First-principles data

formula & symmetry & case & method & remark & result & experiment \\
\hline
Na3MnCr3Se8 & R-3m & - & r2SCAN + spin-orbit coupling & - & magnetic hardness parameter √(K/(μ₀M_s²)) 1.09; theoretical limit of the magnetic energy product (BH)_max 36 kJ/m³; spin magnetization μ₀M 0.43 T & - \\
CsDyS$_4$ & #125 & Se substituting for S ($\mathrm{Se_{S}}$), in the growth that favours it most & r2SCAN+rVV10 with HSE06 band edges & further charges may be stable & E$_f$(q = 0, E$_F$ = E$_{VBM}$) 0.18 eV & - \\
PtAlGe & #216 & - & MS-PBEl & doubtful & electronic DOS in a window of about ±0.4 eV centered on the Fermi energy 0.313 states/eV per atom & - \\
Zr$_2$NbB$_6$ & #166 & - & DFT-PBEsol & - & ΔH$_f$ -1.0 eV/atom & - \\
Ti3FeB7 & Cmcm & - & DFT-r2SCAN & - & NN B–B separation 1.68 angstrom; minimum Fe–B interatomic distance 2.10 angstrom; minimum Ti–B interatomic distance 2.32 angstrom & - \\
MnFe$_4$ & #69 & - & DFT-r2SCAN & - & G-modulus 47 GPa; Young's modulus E 123 GPa & - \\
Ra$_2$AcRuO$_6$ & #12 & - & DFT-r2SCAN & - & largest sphere-integrated spin magnetisation 1.63 Bohr magnetons & - \\
half-Heusler ScPtSb(100) surface & - & outermost layer Pt, subsurface ScSb, from the bulk band edges & DFT-r2SCAN & - & surface electron affinity (EA) 3.5 eV & - \\
Ta$_5$Zn$_3$ & #140 & - & PET-MAD-S 1.6 (machine-learned potential) & - & volume 16 Å³/atom & - \\
AlBN2 & Pc & +1.5% uniaxial strain along [001], other dimensions held & r2SCAN+rVV10 & - & mean NN distance 1.575 angstrom; shortest center-to-vertex distance in the Al coordination polyhedron 1.844 angstrom; maximum first-shell bond length around aluminum 1.953 angstrom & - \\
Ba$_5$Rh$_2$Ag & #140 & - & DFT-r2SCAN & - & hyperbolic window width 0.00 eV; average interband dielectric loss factor ε″ over the 800–2500 nm band 26 & - \\
Cs$_2$Cu$_2$MgBr$_6$ & #12 & - & r2SCAN+rVV10 & - & volume 30 Å³/atom & - \\
Ca$_6$Si$_2$O & #14 & - & DFT-r2SCAN & - & Si 3p orbital occupancy per atom 4.4; VBM-referenced center of mass of the occupied Si 3p partial DOS -1.52 eV; O 2p orbital occupancy per atom 5.4; VBM-referenced center of mass of the occupied O 2p partial DOS -5.02 eV & - \\
LaRuNAs & #129 & neutral La self-interstitial ($\mathrm{La_{i}}$), 32-atom cell, from the pure elements & TM & doubtful: it includes the strain energy of another functional's geometry & E$_{form}$ 2.5 eV & - \\
CsCuZrSe$_3$ & #63 & electron transport & r2SCAN + spin-orbit coupling & The undoped crystal's own electrons and holes change the coefficient by 10 μV/K or more up to 10¹⁹ per cm³ at 600 K and up to 10²⁰ at 900 K, and the second set's often at heavier doping and lower temperature too. Those values hang on the gap, and on giving electrons and holes the same relaxation time. r2SCAN usually makes a gap too narrow. HSE06 gives these bands a gap of 0.95 eV & S at carrier concentration 1e+18 cm⁻³ and T = 600 K -181 μV/K; S at carrier concentration 1e+19 cm⁻³ and T = 600 K -462 μV/K; S at carrier concentration 1e+20 cm⁻³ and T = 600 K -286 μV/K; S at carrier concentration 1e+21 cm⁻³ and T = 600 K -86 μV/K & - \\
CuPd(110) in contact with PtCoO$_2$(01−12) & - & - & r2SCAN+rVV10 & - & separation work 2.32 J/m²; W$_{ad}$ (capped at 2γ_metal) 2.32 J/m²; equilibrium contact angle 79 degrees; film–substrate separation 1.83 angstrom & - \\
Ti$_2$NbZnN & #123 & - & DFT-r2SCAN & - & real part of the dielectric function at 633 nm 7.3; imaginary part of the dielectric constant at a wavelength of 633 nm 27 & - \\
Sr$_2$BaGa & #99 & - & DFT-PBEsol & - & softest optical mode frequency at q = 0 (negative if unstable) 48.46 cm^-1 & - \\
R3m CsGeI3(11-20) on Pm-3m BaSnO3(110) & - & - & r2SCAN+rVV10 & - & ideal work of separation (W$_{sep}$) 0.372 J/m²; shortest film–substrate distance 3.07 angstrom; interfacial dipole shift -0.254 eV & - \\
α-mercury(II) sulfide & - & N substituting for S ($\mathrm{N_{S}}$) & r2SCAN+rVV10 with HSE06 band edges & - & zero-phonon transition energy for electron capture by the q = 0 defect 1.23 eV; structural relaxation energy after a defect of charge 0 captures an electron 0.61 eV; mean phonon energy E$_{ph}$ for capture of an electron by the 0 charge state 15 meV; lower limit of the Huang-Rhys parameter for electron capture at q = 0 41.7; classical CC-diagram barrier to nonradiative electron trapping by a defect of charge 0 0.15 eV; emission maximum assuming radiative electron capture by a center of charge 0 0.61 eV & - \\
Mn$_7$Co & #229 & - & DFT-r2SCAN & - & volume 14 Å³/atom & - \\
Rb$_2$KAsO$_4$ & #121 & - & DFT-r2SCAN & - & EFG V$_{zz}$ (Rb) 13.5 ×10²¹ V/m²; η$_Q$(Rb) 0.00; Rb NQCC (absolute value) 43.6 MHz; position of the highest-frequency peak in the rubidium NQR spectrum 21.8 MHz; EFG V$_{zz}$ (K) -4.87 ×10²¹ V/m²; η$_Q$(K) 0.00 & - \\
RuNaF5 & C2/c & - & DFT-r2SCAN & - & average electron effective mass 37.00 m_e & - \\
tetragonal silicon(IV) sulfide & - & - & DFT (LDA) & - & calculated smallest direct gap 3.142 eV & - \\
LiHoZrS$_4$ & #74 & - & DFT-r2SCAN & - & ΔH$_f$ -2.0 eV/atom & - \\
Ba$_3$CaSi$_2$ & #72 & at 600 K & DFT-r2SCAN & - & upper cut-off frequency enclosing 50% of the integrated spectral thermal conductivity κ(ω) 35 cm^-1; upper cut-off frequency enclosing 90% of the integrated spectral thermal conductivity κ(ω) 143 cm^-1 & - \\
PdZr/a-HfO$_2$ interface & - & - & DFT-r2SCAN & a learned potential made the glass & work function Φ of the detached electrode 3.463 eV; rigid work of separation 3.331 J/m² & - \\
rubidium monouranate (Rb$_2$UO$_4$) & #139 & - & DFT-r2SCAN & - & ΔH$_f$ -2.8 eV/atom & formation enthalpy -1923 kJ/mol (298.15 K, solution calorimetry) \\
La4O4Se3 & Amm2 & - & DFT-r2SCAN & - & average on-site force constant of La 179 N/m; average on-site force constant of O 126 N/m; average on-site force constant of Se 81 N/m & - \\
Li3Al2 & R-3m & - & DFT-r2SCAN & - & maximum phonon energy 50 meV & - \\
Co$_2$Ni$_9$Ga & #123 & - & DFT-r2SCAN & - & unscreened free-carrier plasma energy ħω_p 5.22 eV; minimum principal-axis bare plasma energy ħω_p,min 4.56 eV; lowest plasmon energy 11.89 eV; plasmonic quality factor −ε$_1$/ε$_2$ at 633 nm 0.52; solar absorptance of an opaque sample 29 %; luminous transmittance of a 10 nm thick film 18 % & - \\
RbSnGe$_2$As$_3$ & #62 & temperature: 300, bands: hse06, carriers: holes, doping: 19 & strained cells' levels (r2SCAN, without spin-orbit coupling) & - & hole deformation potential Ξ$_h$ 2.0 eV & - \\